Simulation summary

At the r²SCAN level, LaCuSi (P63/mmc) shows a bulk modulus of 87 GPa.

According to PBEsol+DMFT at 600 K, rutile ruthenium(IV) oxide has a spectral weight on magnetic ions normalised to the total at the poorer edge of the DMFT energy gap, assigned 0 if there is no gap or a broad band sets it of 0.0 %.

According to PBEsol, lithium borocarbide (P6_3/mmc) (P = 3 GPa) (remark: without LO-TO splitting) has a highest-frequency Γ mode without LO–TO splitting of 1198 cm-1. In experiments on LiBC (hexagonal, ordered B-C layers, P63/mmc) at ambient pressure, the highest zone-centre phonon is 1180 cm⁻¹ (infrared reflectivity).

According to r2SCAN+rVV10, K8Li5Be7AlF30 (Pmm2) has a density of 2.12 g cm⁻³, an E_compound − E_competing phases of 35 meV atom⁻¹ and an atomisation energy per atom of 4.81 eV atom⁻¹.

According to r2SCAN+rVV10, BaMgSiS4 (Ama2) has a density of 2.96 g cm⁻³, an E_compound − E_competing phases of 24 meV atom⁻¹ and an atomisation energy per atom of 4.63 eV atom⁻¹.

At the r²SCAN level, ζ-dimanganese nitride shows a spontaneous magnetization of 0.00 T and an absolute DOS spin polarization at EF of 0.0 %.

At the PBEsol level, α-tantalum hemicarbide (ε_biax = -3.6% in the (0001) plane) shows a lowest optical-branch frequency at the BZ center (negative for an imaginary mode) of 134.4 cm-1, a 300 K lattice-scattering resistivity in the basal plane of 12.46 μΩ cm, a 300 K lattice-scattering resistivity along c of 13.31 μΩ cm, an EPC constant λ of 0.161 and a mean free path of electrons at room temperature of 20.34 nm. As measured, unstrained Ta2C (P-3m1) has a resistivity of 49 μΩ cm (293 K).

According to PBEsol, TiCoAgAl (P4mm) (-3.6% biaxial strain in the (001) plane) has a lowest optical-branch frequency at the BZ center (negative for an imaginary mode) of 97.41 cm-1.

According to r2SCAN+rVV10, MnWCl7 (P42/mmc) has a calculated E_gap of 0.62 eV.

According to HSE06, BaPdHfS3 (Cmcm) has a calculated minimum direct band gap of 0.88 eV.

According to phonons alone in PBEsol, at 300 K, SrMgIn3 (I-4m2) has an electron MFP at room temperature of 12.4 nm.

According to PBE0, rocksalt silver(I) chloride has a formation energy of -0.61 eV atom⁻¹. In experiments on it, the formation enthalpy is -127.1 kJ/mol (chlorargyrite, 298.15 K).

According to r2SCAN+U, Rb2VF6 (C2/m) has a density of 3.93 g cm⁻³ and an E_compound − E_competing phases of -46 meV atom⁻¹.

According to r2SCAN+rVV10, BaSrAl8Te14 (Pm) has a net magnetization of 0.00 μ_B/atom.

According to r2SCAN+rVV10, Sr2AgBiSe4 (Cmmm) has a calculated E_gap of 0.79 eV.

At the HSE06 level, boron phosphide (P-6m2) shows a calculated minimum direct band gap of 1.250 eV. When BP (F-43m) is measured, the smallest direct gap is 4.25 eV (film, photo- and electroreflectance).